crystal	symmetry	case	functional	remark	result	experimental value
Hf1 P2 Ta1	P63/mmc	(10-10) facet	r2SCAN meta-GGA	-	work function 3.84 eV	-
Fe1 Ge2 Hf1 Zr1	C2/m	-	r2SCAN meta-GGA	-	elastic constant (C46) 2.5 GPa	-
O6 Pa1 Sm1 Sr2	P21/c	-	r2SCAN shifted to the HSE06 gap	4f levels left out	onset of direct absorption at 1 per μm 5.70 eV; calculated onset above band gap 0.28 eV; onset of direct absorption at 10 per μm 6.39 eV; direct absorption at 589 nm 0.00 per μm; efficiency of an ideal solar cell 0.5 μm thick by direct absorption 0.0 %	-
rock-salt scandium mononitride	-	Se_Sc defect, substituted fraction x = 1/27	r2SCAN meta-GGA	-	calculated widest gap near the Fermi level 0.470 eV; calculated gap between filled and empty levels 0.000 eV	undoped ScN (rock salt, Fm-3m): band gap 1.2 eV (ARPES)
Ge1 Pb2	P-3m1	-	PET-OMat-S (machine-learned potential)	-	volume 29.7 Å³/atom	-
Cu3ZnF8	P1	-	r2SCAN shifted to the HSE06 gap	-	refractive index at 589 nm (at 30° from b) 1.50; refractive index at 589 nm (at 28° from a) 1.60; refractive index at 589 nm (at 10° from c) 1.62	-
Cs16PbHg7I8Br24	Cm	(001) surface	r2SCAN meta-GGA	-	surface energy 0.07 J/m2	-
C2/c LuNbO4(22-1) on Pnma SnSe(100)	-	-	r2SCAN+rVV10	-	work of separation 0.45 J/m²; shortest distance across 2.31 Å; interface dipole 0.19 eV	-
Fe1 O6 Sr2 Zr1	P4/mmm	-	r2SCAN+U	-	absorption of a small sphere in water (400 to 700 nm) 7.5 μm²/μm³; absorption of a small sphere in water (700 to 1350 nm) 7.8 μm²/μm³	-
C6H16CdN2O11	C2/c	-	r2SCAN+rVV10	-	energy above hull 83 meV/atom; cohesive energy 4.37 eV/atom; density 2.18 g/cm³	-
MgZn4Se3Te2	R3m	+1% biaxial strain in the (0001) plane	DFT-LDA	-	volume 25.2 Å³/atom	-
Nb2 Ni1 Ru1 Sn2	I-42d	Ge_Sn defect, in the growth environment that most promotes this defect	r2SCAN with HSE06 band edges	-	formation energy with Fermi level at valence band top (charge 0) 0.42 eV	-